DFT results

Within r²SCAN+rVV10, NaHgScBr6 (P-31c) is found to have a number of 5d electrons per mercury atom in filled states of 10, a mercury 5d band centre (filled states only, valence band top at zero) of -5.41 eV, a number of 3d electrons per scandium atom in filled states of 1.5, a number of 4p electrons per bromine atom in filled states of 5.5 and a bromine 4p band centre (filled states only, valence band top at zero) of -1.48 eV.
In the lab, unstrained MgTe (F-43m) shows a band gap of 3.6 eV. Within HSE, MgTe (F-43m) (+2.4% biaxial strain in the (001) plane, other dimensions held) is found to have a calculated electronic band gap of 2.99 eV.